Simulation summary

hexagonal Zn₁₅Ga (space group P6̄m2); r²SCAN; superconducting energy gap: 0.27 meV; relative width of the superconducting gap distribution: 62 %; λL: 32 nm; ξ: 620 nm; phonon-enhanced Sommerfeld coefficient: 12 mJ/(K² mol of formula units); total DOS at the Fermi level (both spins): 0.20 per eV per atom
orthorhombic InScAl₃Sb₅ (space group Imm2); PET-OMat-S (machine-learned potential); lowest optical-branch frequency at the BZ center (negative for an imaginary mode): 28.99 1/cm
orthorhombic BaS₃ (space group P2₁2₁2); r2SCAN+SOC (remark: The undoped crystal's own electrons and holes change the coefficient by 10 μV/K or more up to 10¹⁸ per cm³ at 900 K, and the second set's often at heavier doping and lower temperature too. Those values hang on the gap, and on giving electrons and holes the same relaxation time. r2SCAN usually makes a gap too narrow. HSE06 gives these bands a gap of 1.98 eV); thermopower S (undoped, T = 900 K): -566 μV/K
CoInAs (space group Pmn21); r²SCAN; interband part of Im ε(ω) at a photon energy of 3 eV: 20; interband part of Im ε(ω) at a photon energy of 5 eV: 8.0
monoclinic MnB₄ (space group P2₁/c); LAK; atomic volume: 7 Å³/atom; vs observed: MnB4 (C2/m): volume 7.33 Å³/atom (diffraction)
monoclinic C₃H₆S (space group P2₁/c); rVV10 (remark: doubtful); CBM effective mass: 4.95 m0
monoclinic CsAcSnS₃ (space group P2₁/m); r2SCAN+rVV10 shifted to the HSE06 gap; theoretical absorption onset relative to the band gap: 0.16 eV; photon energy at which the direct absorption coefficient reaches 10 μm⁻¹: 2.63 eV; direct absorption coefficient at 589 nm: 2.9 per μm; photovoltaic efficiency limit of a 0.5 μm film from direct optical transitions: 22.4 %
MnAl2Te4 (space group I-42m), at 300 K; r2SCAN+rVV10; size of cubic forces relative to harmonic forces in per cent for classical thermal motion: 19; 4ph percentage of the scattering rate of heat-carrying modes: 11; 100 × κC/(κP + κC): 1
tetragonal BaPtSnSi₂ (space group I4mm); r²SCAN; interband part of Im ε(ω) at a photon energy of 3 eV: 15; interband part of Im ε(ω) at a photon energy of 5 eV: 7.8
orthorhombic Ge₂ON₂ (space group Cmc2₁); r²SCAN; VB1–VB2 splitting: 0.13 eV
Lu2Ge2O7 (space group C2/m), electrons; r2SCAN+SOC; thermoelectric power (TEP) at room temperature with doping of 1e+18 per cubic centimetre: -380 μV/K; thermoelectric power (TEP) at room temperature with doping of 1e+19 per cubic centimetre: -192 μV/K; thermoelectric power (TEP) at room temperature with doping of 1e+20 per cubic centimetre: -58 μV/K
trigonal Ti₂NF₂ (space group P3̄m1); r²SCAN; bulk modulus K: 65 GPa
tetragonal USF (space group P4/nmm); r²SCAN; atomic volume: 18 Å³/atom
trigonal V₂C (space group P3̄m1), (0001)-oriented surface; r2SCAN+rVV10; surface energy σ: 3.3 J m⁻²
BaPt2InSn (space group P21/m); r²SCAN; elastic modulus c46: -9.5 GPa
orthorhombic Mn₃Zn₁₁ (space group Cmmm), gap: HSE06, wavelength: 365, period: 100, width: 30, height: 150; Meep, on r2SCAN; polarization extinction ratio (PER) of the wire grid at 365 nm: 31.8 dB; wire grid polarizer transmission (365 nm): 71 %
Cs2IrCl2F4 (space group I4/mmm); r2SCAN+rVV10; ab-plane hole mass: 5.4 m0; hole effective mass along [001]: 2.8 m0
monoclinic RhSb₂ (space group P2₁/c); r²SCAN; root-mean-square displacement of rhodium atoms along a at 298 K: 0.064 angstrom; square root of the b-axis mean-square displacement of Rh at 298 K: 0.061 angstrom; r.m.s. amplitude of thermal vibration of Rh along the c-axis at T = 298 K: 0.063 angstrom; root-mean-square displacement of antimony atoms along a at 298 K: 0.070 angstrom; square root of the b-axis mean-square displacement of Sb at 298 K: 0.067 angstrom; r.m.s. amplitude of thermal vibration of Sb along the c-axis at T = 298 K: 0.070 angstrom
orthorhombic CaTeO₄ (space group Pbcn), n-type carriers; r2SCAN+SOC; thermoelectric power (TEP) at room temperature with doping of 1e+18 per cubic centimetre: -420 μV/K; thermoelectric power (TEP) at room temperature with doping of 1e+19 per cubic centimetre: -229 μV/K; thermoelectric power (TEP) at room temperature with doping of 1e+20 per cubic centimetre: -79 μV/K
BaIr(PO4)2 (space group C2/m); r²SCAN; elastic modulus c44: 41.7 GPa; elastic modulus c55: 34.6 GPa; elastic modulus c66: 41.2 GPa; elastic modulus c15: -16.3 GPa; elastic modulus c25: -14.1 GPa; elastic modulus c35: -13.3 GPa
orthorhombic Rb₃AuBr₆ (space group Immm); r2SCAN+rVV10; average net Bader charge per Rb atom: 0.85 e; average net Bader charge per Au atom: 0.44 e; average net Bader charge per Br atom: -0.50 e
orthorhombic ScSn₂Ge (space group Cmcm); PBEsol; formation enthalpy: -0.3 eV per atom
Hf2TiS2Se4 (space group C2/m), sheet, 1 layer; r2SCAN+SOC (remark: doubtful: it includes the strain energy of another functional's geometry); formation enthalpy: -1.5 eV per atom
rhombohedral BaTeF₆ (space group R3̄); r2SCAN+rVV10; net magnetization: 0.0 Bohr magnetons per atom